hybrid DFT (HSE06) gives RbSrUO4 in I4mm a theoretical band gap of 3.7 eV.
DFT (r2SCAN) predicts that intermetallic WRu5Ga4 in P4/mmm has a theoretical band gap of 0.0 eV.
sX-LDA predicts that C20H16Br4InS8Se8 in P-1 has a theoretical band gap of 0.0 eV.
hybrid DFT (HSE06) gives CsZnSb (cesium zinc antimonide) in P-6m2 a theoretical band gap of 1.1 eV.
hybrid DFT (HSE06) predicts that ZnGaON in Pmc2_1 has a theoretical band gap of 1.8 eV.
PBEsol+DMFT predicts that intermetallic IrNi12Ga3 in P4/mmm has a theoretical band gap of 0.0 eV.
hybrid DFT (HSE06) predicts that Ca3MgTe4 (calcium magnesium telluride) in Cmmm has a theoretical band gap of 2.2 eV.
hybrid DFT (HSE06) gives ordered SnSi1.5Ge0.5C2 in P3m1 a theoretical band gap of 0.0 eV.
r2SCAN0 gives ordered RuAsTe0.5Se0.5 in P-1 (under 2 GPa pressure) a theoretical band gap of 2.5 eV.
hybrid DFT (HSE06) gives ordered Ba0.5Sr0.5ZrO3 in I-42m a theoretical band gap of 5.0 eV.
HSE06+D3 predicts that H2Sb2ZrO6 in P-3m1 has a theoretical band gap of 4.9 eV.
In the lab, unstrained Si (diamond-type) shows a band gap of 1.1 eV (indirect). hybrid DFT (HSE06) predicts that Si in C2/m (+2% uniaxial strain along [100], other dimensions held) has a theoretical band gap of 0.9 eV.
DFT (r2SCAN) predicts that CoBe2H5 (cobalt beryllium hydride) in I4 has a theoretical band gap of 0.0 eV.
HSEsol gives C5Cl3MnO5Sn in P21/c (+2% biaxial strain in the (001) plane) a theoretical band gap of 4.6 eV.
DFT-PBEsol predicts that NpF3 (neptunium fluoride) in P6_3/m has a theoretical band gap of 0.2 eV.
hybrid DFT (HSE06) predicts that Li2PbP2O7 in R32 has a theoretical band gap of 5.9 eV.
DFT (r2SCAN) gives YNi2Sb2 (yttrium nickel antimonide) in P4/nmm a theoretical band gap of 0.0 eV.
DFT (r2SCAN) gives intermetallic Sc6RuCu5 in Cmmm a theoretical band gap of 0.0 eV.
r2SCANh gives ZnBe(CN2)2 in I-42d a theoretical band gap of 4.5 eV.
r2SCAN+SOC predicts that intermetallic YCdGa in P6_3mc (under 4 GPa pressure) has a theoretical band gap of 0.0 eV.
hybrid DFT (HSE06) predicts that TlPb2TaO6 (thallium lead tantalum oxide) in C2/m has a theoretical band gap of 2.5 eV.
DFT-PBEsol gives SrSc2SnO6 (strontium scandium tin oxide) in R3 (under 4 GPa pressure) a theoretical band gap of 3.3 eV.
hybrid DFT (HSE06) predicts that FeSbO2 in R-3m has a theoretical band gap of 0.0 eV.
Experimentally, unstrained ZrPt (Cmcm) has a band gap of 0 eV (a metal, no gap). hybrid DFT (HSE06) predicts that intermetallic ZrPt in Pmma (cell parameters taken from TiPt) has a theoretical band gap of 0.0 eV.
hybrid DFT (HSE06) gives Ba3CaFe2O9 (barium calcium iron oxide) in P6_3/mmc a theoretical band gap of 2.7 eV.
HSEsol+SOC predicts that intermetallic Zn4In3HgAl4 in I4mm has a theoretical band gap of 0.0 eV.
r2SCAN0 gives Al2Se2S in Cm a theoretical band gap of 3.0 eV.
DFT (r2SCAN) predicts that Ac3Mg2TcO9 in P-3m1 has a theoretical band gap of 0.0 eV.
In experiments on MgSc2Se4 (Fd-3m), the band gap is 2.3 eV (powder, optical absorption). DD-r2SCANH with spin-orbit coupling gives MgSc2Se4 spinel a theoretical band gap of 2.3 eV.
DFT-PBEsol predicts that KLu2FeO6 (potassium lutetium iron oxide) in R-3 (remark: doubtful: two programs disagree under PBEsol) has a theoretical band gap of 0.8 eV.
hybrid DFT (HSE06) gives Zr15VO32 (zirconium vanadium oxide) in P1 a theoretical band gap of 3.3 eV.
DD-r2SCANH gives Al2Si2O7 in P2_1/c a theoretical band gap of 9.4 eV.